Computed values

crystal	space group	system	lab value	theory	remark	atomic volume [Å^3/atom]
RhYSi	Pnma	-	-	r²SCAN	-	18.0
SnO2	C2/m	-	SnO2 (P42/mnm): volume 11.91 Å³/atom (diffraction)	r²SCAN	-	12.8
Sr2SbTaO6	R-3	at 6 GPa	-	r²SCAN	-	13.8
ZrHf₃N₃	I-43m	-	-	r²SCAN	-	13.4
HgP2	Pna21	+0.75% uniaxial strain along [001]	-	r²SCAN+D4+SOC	-	22.6
SrCaGa2Si2	P63/mmc	-	-	r²SCAN	-	22.7
AlZnCoHf	F-43m	-	-	r²SCAN	-	14.6
CuNi₃Ca₂Si₂	P3m1	-	-	r²SCAN	-	17.0
BaYPd10	Pmmm	-	-	r²SCAN	-	18.5
Co₃WSi₄	R3	-	-	HISS	-	11.6
PdPtMgSi	Pmmm	-	-	MACE-MPA-0 (machine-learned potential)	-	14.6
CuFeHf₂	P4/mmm	-	-	r²SCAN-L	-	16.1
thallic phosphate	Cmcm	-	volume 12.73 Å³/atom (diffraction)	PET-OMAD-S (machine-learned potential)	-	13.2
CuAl2-type NiTa₂	-	-	volume 15.69 Å³/atom (diffraction)	r²SCAN	-	15.4
AlCo₂Si₂	P-3m1	-	-	r²SCAN+rVV10	-	12.0
MgIn	P4/mmm	-	volume 23.03 Å³/atom (diffraction)	r²SCAN	-	22.7
copper germanium telluride	Imm2	uniaxial strain ε = -2.25% along [001]	-	PBEsol	-	26.0
C7H5F2NO	P21	-	volume 10.34 Å³/atom (123 K, diffraction)	r²SCAN+rVV10	-	9.6
HfAsO₄F	C2/m	-	-	r²SCAN	-	12.8
AlBNP	Pmm2	uniaxial strain ε = +2.4% along [001]	-	PET-MAD-S 1.6 (machine-learned potential)	doubtful: it relaxed to a cell whose proportions differ from the given one's by over 8%	11.3
TiSeS	P-3m1	-	-	r²SCAN+rVV10	-	20.7
rock-salt BaSe	Fm-3m	-	volume 35.94 Å³/atom (diffraction)	r²SCAN+rVV10, at 300 K with vibrations	-	36.5
Hf₃Sc₂MgN₆	C2/m	-	-	r²SCAN	-	11.4
Bi₃DyPbSi₃O₁₃	P2₁	-	-	r²SCAN	-	13.5